r2SCAN meta-GGA predicts that AlV$_5$ (space group #65) has a resistivity times mean free path along worst axis of 39.3 ×10⁻¹⁶ Ω m². optB88-vdW predicts that Pb$_3$Ba (space group #166) ((0001) biaxial strain, ε$_∥$ = +1.6%, ε$_⊥$ = 0) has a calculated band gap of 0.00 eV. Experiment gives unstrained Pb3Ba (R-3m) a band gap of 0 eV (a metal, no gap). r2SCAN+U gives Pu$_2$Ra$_2$O$_7$ (space group #74) a formation energy of -3.12 eV per atom. r2SCAN + spin-orbit coupling gives RhSr$_3$O$_6$ (space group #148) a magnetic anisotropy constant of 0.62 MJ/m³ and a magnetic anisotropy energy of 0.61 meV per magnetic atom. r2SCAN meta-GGA predicts that ZnAgLa$_2$ (space group #123) has a magnetisation of 0.035 T and a spin polarisation at Fermi level of -2 %. TASK predicts that C$_{16}$H$_{30}$Si$_2$ (space group #2) (external pressure of 1 GPa) has a hole mass (harmonic mean over directions) of 2.517 m_e. r2SCAN+U gives Na2FeGeCl6 (space group P1) an electron effective mass of 5.80 electron masses. r2SCAN+U predicts that HfMoO4 (space group C2/m) (at 600 K) has a lattice thermal conductivity within one 100 nm grain (a) of 5.3 W/(m K), a lattice thermal conductivity within one 100 nm grain (b) of 6.8 W/(m K) and a lattice thermal conductivity within one 100 nm grain (c) of 12 W/(m K).